Computed values

When intermetallic Rh$_3$Cu$_7$ (C2/m) is calculated with DFT-r2SCAN, the cell volume per atom is 12 Å^3/atom.

When intermetallic PdPt$_2$Zn (Cmmm) is calculated with DFT-r2SCAN, the cell volume per atom is 15 Å^3/atom.

We ran DFT-PBEsol on Li5 O5 Sb1 (C2/m) and found that its cell volume per atom is 10 Å^3/atom. Experiment gives Li5 O5 Sb1 (C2/m) a volume of 9.64 Å³/atom (diffraction).

We ran DFT-r2SCAN on intermetallic TiCu$_4$Al (Cmmm) and found that its cell volume per atom is 13 Å^3/atom.

When KLu(CO3)2 (C2/c) is calculated with DFT-r2SCAN, the cell volume per atom is 13 Å^3/atom.

We ran BEEF-vdW on the lanthanum silver gold silicide La$_2$Ag$_3$AuSi$_4$ (C222) and found that its cell volume per atom is 20 Å^3/atom.

When the potassium barium tin iodide K$_2$BaSnI$_6$ (R3) is calculated with SCAN0, the cell volume per atom is 48 Å^3/atom.

We ran DFT-r2SCAN on intermetallic SmCuPb (P6$_3$/mmc) and found that its cell volume per atom is 24 Å^3/atom.

When Sn4S2TeSe (Pm) is calculated with SCAN+rVV10, the cell volume per atom is 27 Å^3/atom.

When the chromium nickel phosphide CrNiP (P-62m) is calculated with DFT-HSE06, the cell volume per atom is 12 Å^3/atom.

When As1 Au1 Cs5 P1 (R-3m) (R-3m order with 0% unlike pairs) is calculated with DFT-HSE06, the cell volume per atom is 40 Å^3/atom.

We ran rev-vdW-DF2 on MoReS3Se (P3m1) and found that its cell volume per atom is 19 Å^3/atom.

When Br4 Cl3 I1 (Imm2) is calculated with r²SCAN+D3(BJ), the cell volume per atom is 31 Å^3/atom.

When the cesium thallium chromium chloride Cs$_2$TlCrCl$_6$ (Fm-3m) is calculated with r²SCAN+U+rVV10, the cell volume per atom is 30 Å^3/atom.

We ran r²SCAN+U on the francium nickel vanadium fluoride FrNiVF$_6$ (Imma) and found that its cell volume per atom is 16 Å^3/atom.

We ran HSE12+SOC on the magnesium yttrium nitride Mg$_2$YN (R-3m) and found that its cell volume per atom is 19 Å^3/atom.